First-principles data

With DFT-r2SCAN, we obtain for L12 AgAu3 (Pm-3m) a lowest zone-center optical phonon frequency (negative if imaginary) of 82.51 cm⁻¹. Calculations on MgGeN2 (P3m1, #156) (-1.5% isotropic strain within the (0001) plane) with PET-OMAD-S (machine-learned potential) yield an atomic volume of 11.7 Å3/atom. Calculations on LiHoS2 (R-3m) with r²SCAN+rVV10 yield a bulk modulus of 55 GPa. Calculations on BN (Fmm2) (-0.5% biaxial strain in the (010) plane) with rev-vdW-DF2 yield a distance from nitrogen to the furthest atom in its first coordination sphere of 1.443 Å and a (010) out-of-plane strain of -0.038 %. Calculations on Ge2SiC (P-4m2) (+3% biaxial strain in the (001) plane) with r²SCAN+rVV10 yield an atomic volume of 17.1 Å3/atom. With r²SCAN+U fit to orders, Monte Carlo, we obtain for CsCoFeO4 (C2) a Néel temperature from energy mapping of 1234 K. With RPBE, we obtain for a (10-12)-oriented surface of Zn2Rh3Ge (P-3m1, #164) a DFT-RPBE adsorption energy E_ads of H of -0.30 eV, a ΔE_ads(CH3) at the RPBE level of 1.04 eV and a H adsorption energy minus CH3 adsorption energy (RPBE) of -1.34 eV. Calculations on In2Ca4Te5 (R-3m, #166) with DFT-r2SCAN yield a formation energy with respect to competing phases of 36 meV atom⁻¹ and an E_coh per atom of 3.68 eV atom⁻¹. Experimentally, BeSe (F-43m) at ambient pressure has a band gap of 4.2 eV. With DFT-PBEsol, we obtain for zinc-blende BeSe (F-43m) (at 3 GPa) a calculated energy band gap of 2.39 eV. Calculations on ordered Hf0.5Zr0.5Se2S (Pm, #6) with r²SCAN, of the electrons alone yield an index of refraction of 3.032 and a birefringence Δn of 1.028. With r²SCAN+rVV10, we obtain for SrS·2H2O (P4mm, #99) a magnetization M of 0.00 μB per atom. Measurements on Na2HgO2 (I4/mmm) find a volume of 15.58 Å³/atom (diffraction). With PBE+D3, we obtain for Na2HgO2 (I4/mmm) an atomic volume of 15.7 Å3/atom. Calculations on α-Ti (P63/mmc) (at 6 GPa) with DFT-r2SCAN yield a lowest zone-center optical phonon frequency (negative if imaginary) of 148.0 cm⁻¹. With DFT-r2SCAN, we obtain for Ba2B5O9Cl (C2) an E_f of -2.85 eV atom⁻¹. Calculations on BeFeRbAs2 (Cccm, #66) with r²SCAN+rVV10 yield a magnetization M of 0.00 μB per atom. With r²SCAN+rVV10 with independent particles and HSE06's gap, at long wavelengths, we obtain for C3N4 (Cmcm, #63) a Δn(ω→0) in the IPA of 0.804 and a static refractive index in the independent-particle approximation of 2.14.